Calculated properties

DFT-r2SCAN gives MnW4Ta5 [P4/mmm] a distance to the convex hull of 30 meV atom⁻¹, a cohesive energy Ec of 7.57 eV atom⁻¹, a total DOS at the Fermi energy of 0.57 per eV per atom, a band-structure Sommerfeld coefficient γ_band of 13.3 mJ/(mol K²), a crystallographic density Dx of 17.26 g/cm³ and a spin-orbit-corrected formation energy per atom of -0.082 eV atom⁻¹. PBEsol+DMFT gives TiRu2Ga [Fm-3m] (on the lattice of TiCo2Ga) a Sommerfeld coefficient of 7.976 mJ/(mol K²). r2SCAN, harmonic predicts that Zr4ScN5 [I4/m] has a r2SCAN ratio of the top to the bottom of the first phonon gap (1 if gapless) of 1.09, a r2SCAN zero-point vibrational energy of 63.5 meV atom⁻¹ and a vib. entropy (298 K, r2SCAN) of 183 J/(mol K). PBEsol+DMFT predicts that TaTiBa2O6 [P4/mmm] has a Sommerfeld coefficient of 9.42 mJ/(mol K²). DFT-r2SCAN gives β-MgAgSb [P4/nmm] a distance to the convex hull of 46 meV atom⁻¹, a cohesive energy Ec of 2.62 eV atom⁻¹, a total DOS at the Fermi energy of 0.10 per eV per atom, a band-structure Sommerfeld coefficient γ_band of 0.69 mJ/(mol K²), a crystallographic density Dx of 6.33 g/cm³ and a spin-orbit-corrected formation energy per atom of -0.241 eV atom⁻¹. DFT-r2SCAN gives Ga3NiY2 [P3m1] a distance to the convex hull of 44 meV atom⁻¹, a cohesive energy Ec of 4.26 eV atom⁻¹, a total DOS at the Fermi energy of 0.37 per eV per atom, a band-structure Sommerfeld coefficient γ_band of 5.16 mJ/(mol K²) and a crystallographic density Dx of 6.28 g/cm³. DFT-r2SCAN gives PdMgAs [F-43m] a distance to the convex hull of 44 meV atom⁻¹, a cohesive energy Ec of 3.49 eV atom⁻¹, a total DOS at the Fermi energy of 0.46 per eV per atom, a band-structure Sommerfeld coefficient γ_band of 3.21 mJ/(mol K²) and a crystallographic density Dx of 6.21 g/cm³. PBEsol+DMFT gives Sn2InFe3 [P6/mmm] (remark: not the ground state) a Sommerfeld coefficient of 196.08 mJ/(mol K²). Experimentally, Sc2Ni (fcc, Fd-3m) has a Sommerfeld coefficient of 14.4 mJ/(mol K²). DFT-r2SCAN gives Sc2Ni [Pnma] a distance to the convex hull of 0.0 meV atom⁻¹, a cohesive energy Ec of 4.57 eV atom⁻¹, a total DOS at the Fermi energy of 1.05 per eV per atom, a band-structure Sommerfeld coefficient γ_band of 7.41 mJ/(mol K²) and a crystallographic density Dx of 4.41 g/cm³. When ScVO4 (I41/amd) is measured, the highest zone-centre phonon is 914.2 cm⁻¹ (powder, Raman). harmonic phonons in HSE06 (as a correction to r2SCAN's) gives zircon-type ScVO4 [I41/amd] a vibrational contribution to the entropy at T = 298 K at the HSE06 level of 109.8 J/(mol K), a HSE06 harmonic constant-volume heat capacity CV at 298 K of 108.6 J/(mol K), an upper-to-lower edge frequency ratio of the lowest phonon band gap (HSE06, 1 if no gap) of 1.49, a highest Γ-point phonon frequency without LO-TO splitting (HSE06) of 963 cm-1, a largest imaginary phonon frequency (HSE06, given as negative, 0 if none) of 0 cm-1 and a wavenumber of the lowest-lying q = 0 optical phonon at the HSE06 level (negative for an unstable mode) of 117 cm-1. DFT-r2SCAN gives AgPd4Y [F-43m] a distance to the convex hull of 56 meV atom⁻¹, a cohesive energy Ec of 4.46 eV atom⁻¹, a total DOS at the Fermi energy of 0.76 per eV per atom, a band-structure Sommerfeld coefficient γ_band of 10.74 mJ/(mol K²) and a crystallographic density Dx of 9.86 g/cm³. PBEsol+DMFT predicts that a NiCoZr2(010) slab [P21/m] (8.0 Å thin film) has a Sommerfeld coefficient of 8.092 mJ/(mol K²). DFT-r2SCAN gives Ce2Ir5B2 [R-3m] a distance to the convex hull of 0.0 meV atom⁻¹, a cohesive energy Ec of 7.03 eV atom⁻¹, a total DOS at the Fermi energy of 0.57 per eV per atom, a band-structure Sommerfeld coefficient γ_band of 12.06 mJ/(mol K²), a crystallographic density Dx of 15.32 g/cm³ and a spin-orbit-corrected formation energy per atom of -0.803 eV atom⁻¹. DFT-r2SCAN gives WAlYO6 [P-31c] a lattice vibrational entropy at 50 K of 9.9 J/(mol K), a lattice vibrational entropy at 100 K of 36.0 J/(mol K), a lattice vibrational entropy at 200 K of 98.1 J/(mol K), a lattice vibrational entropy at 298 K of 154.8 J/(mol K), a lattice vibrational entropy at 600 K of 285.3 J/(mol K) and a lattice vibrational entropy at 1000 K of 393.3 J/(mol K). DFT-PBEsol predicts that TaAs [I41md] (12 GPa) has a softest optical mode frequency at q = 0 (negative if unstable) of 134.4 cm-1, a linear CTE α_avg (300 K) of 4.625 ×10⁻⁶ K⁻¹, a macroscopic Grüneisen parameter at 300 K of 1.414, a heat capacity at constant pressure (300 K) of 45.96 J/(mol K) and an entropy at 298.15 K of 56.46 J/(mol K). DFT-r2SCAN gives Al2Ni5Ti [I4/mmm] a distance to the convex hull of 43 meV atom⁻¹, a cohesive energy Ec of 4.92 eV atom⁻¹, a total DOS at the Fermi energy of 0.34 per eV per atom, a band-structure Sommerfeld coefficient γ_band of 6.48 mJ/(mol K²) and a crystallographic density Dx of 7.07 g/cm³. DFT-r2SCAN predicts that the Au9In4 intermetallic has a volume change vs. the unreacted elements of -6.54 %, a formation enthalpy ΔHf of -188 kJ/mol and an energy above competing phases of 29 kJ/mol. PBEsol+DMFT gives Mn3CrHf2 [R-3m] (+2.4% (10-10) biaxial strain) a Sommerfeld coefficient of 37.176 mJ/(mol K²). DFT-r2SCAN predicts that W3InO9 [P6mm] has a distance to the convex hull of 11 meV atom⁻¹, a cohesive energy Ec of 6.15 eV atom⁻¹, a total DOS at the Fermi energy of 0.11 per eV per atom, a band-structure Sommerfeld coefficient γ_band of 3.2 mJ/(mol K²), a crystallographic density Dx of 7.45 g/cm³ and a spin-orbit-corrected formation energy per atom of -2.150 eV atom⁻¹. Measurements on VYO4 (I41/amd) find a linear thermal expansion coefficient of 7.3 10⁻⁶/K. Measurements on VYO4 (zircon, I41/amd) find a heat capacity of 115 J/(mol K) (298 K). DFT-r2SCAN gives VYO4 [P4/nbm] a softest optical mode frequency at q = 0 (negative if unstable) of 144.7 cm-1, a linear CTE α_avg (300 K) of 6.904 ×10⁻⁶ K⁻¹, a macroscopic Grüneisen parameter at 300 K of 1.195, a heat capacity at constant pressure (300 K) of 111.36 J/(mol K) and an entropy at 298.15 K of 106.20 J/(mol K). DFT-r2SCAN gives RhPuH4 [Cmcm] a distance to the convex hull of 0.0 meV atom⁻¹, a cohesive energy Ec of 3.48 eV atom⁻¹, a total DOS at the Fermi energy of 0.48 per eV per atom, a band-structure Sommerfeld coefficient γ_band of 6.72 mJ/(mol K²), a crystallographic density Dx of 10.06 g/cm³ and a spin-orbit-corrected formation energy per atom of -0.460 eV atom⁻¹. DFT-r2SCAN predicts that InMnAu2 [P2/m] has a distance to the convex hull of 73 meV atom⁻¹, a cohesive energy Ec of 3.37 eV atom⁻¹, a total DOS at the Fermi energy of 0.31 per eV per atom, a band-structure Sommerfeld coefficient γ_band of 2.96 mJ/(mol K²), a crystallographic density Dx of 12.81 g/cm³ and a spin-orbit-corrected formation energy per atom of -0.254 eV atom⁻¹. PBEsol+DMFT gives Co2N [Pnnm] (+1.6% biaxial strain in the (001) plane) a Sommerfeld coefficient of 15.369 mJ/(mol K²). PBEsol+DMFT gives IrPtCo6Si4 [Pm] (-0.5% biaxial strain in the (001) plane) a Sommerfeld coefficient of 48.41 mJ/(mol K²). DFT-r2SCAN predicts that Fe3Si4 [C2/m] has a distance to the convex hull of 200 meV atom⁻¹, a cohesive energy Ec of 4.75 eV atom⁻¹, a total DOS at the Fermi energy of 0.31 per eV per atom, a band-structure Sommerfeld coefficient γ_band of 5.11 mJ/(mol K²) and a crystallographic density Dx of 5.06 g/cm³. r2SCAN+rVV10 predicts that Au2KRbTe2 [P-3m1] has a distance to the convex hull of 2 meV atom⁻¹, a cohesive energy Ec of 3.13 eV atom⁻¹, a total DOS at the Fermi energy of 0.02 per eV per atom, a band-structure Sommerfeld coefficient γ_band of 0.30 mJ/(mol K²), a crystallographic density Dx of 6.79 g/cm³ and a spin-orbit-corrected formation energy per atom of -0.720 eV atom⁻¹. DFT-r2SCAN gives Ag3CuF8 [C222] a distance to the convex hull of 90 meV atom⁻¹, a cohesive energy Ec of 3.00 eV atom⁻¹, a total DOS at the Fermi energy of 0.20 per eV per atom, a band-structure Sommerfeld coefficient γ_band of 5.6 mJ/(mol K²) and a crystallographic density Dx of 4.71 g/cm³. DFT-r2SCAN predicts that La4In3Ge [Pmm2] has a distance to the convex hull of 42 meV atom⁻¹, a cohesive energy Ec of 4.06 eV atom⁻¹, a total DOS at the Fermi energy of 0.51 per eV per atom, a band-structure Sommerfeld coefficient γ_band of 9.68 mJ/(mol K²) and a crystallographic density Dx of 6.39 g/cm³. PET-OMAD-S (machine-learned potential) predicts that stannite HgCu2SiTe4 has a softest optical mode frequency at q = 0 (negative if unstable) of 31.27 cm-1, a linear CTE α_avg (300 K) of 7.093 ×10⁻⁶ K⁻¹, a macroscopic Grüneisen parameter at 300 K of 0.796, a heat capacity at constant pressure (300 K) of 191.36 J/(mol K) and an entropy at 298.15 K of 342.88 J/(mol K). PBEsol+DMFT predicts that PtRhFeV [Pmmm] (12 GPa) has a Sommerfeld coefficient of 15.128 mJ/(mol K²). DFT-r2SCAN gives Ag2PbSe2 [P-3m1] an entropy at 298.15 K of 256.80 J/(mol K). r2SCAN+rVV10 gives Np2BrCl8 [C2/m] a distance to the convex hull of 113 meV atom⁻¹, a cohesive energy Ec of 3.86 eV atom⁻¹, a total DOS at the Fermi energy of 0.33 per eV per atom, a band-structure Sommerfeld coefficient γ_band of 8.6 mJ/(mol K²), a crystallographic density Dx of 3.92 g/cm³ and a spin-orbit-corrected formation energy per atom of -1.882 eV atom⁻¹.